Calculated properties

Cd₃In₂GaP₃Se₃ [Cm], (010) biaxial strain, ε = +0.8%
functional: r2SCAN
minimum optical phonon frequency ω_min at the Γ point (imaginary modes negative): 46.36 cm-1

Sr₃BSbN₂ [Pnma], (001) surface
functional: r2SCAN+rVV10
remark: perhaps lowered by a distortion
surface energy: 0.8 J m⁻²

Na₃GaS₃ [P2₁/c]
functional: r2SCAN
m_e*[010]: 0.31 mₑ
m_e* at 17° from [101̄]: 0.32 mₑ
m_e* at 24° from [101]: 0.34 mₑ

Xe [Im3̄m]
functional: SCAN+rVV10
calculated band-gap energy: 6.8 eV
measured: Xe (Fm-3m): optical gap 8.36 eV (n=1 exciton in VUV absorption)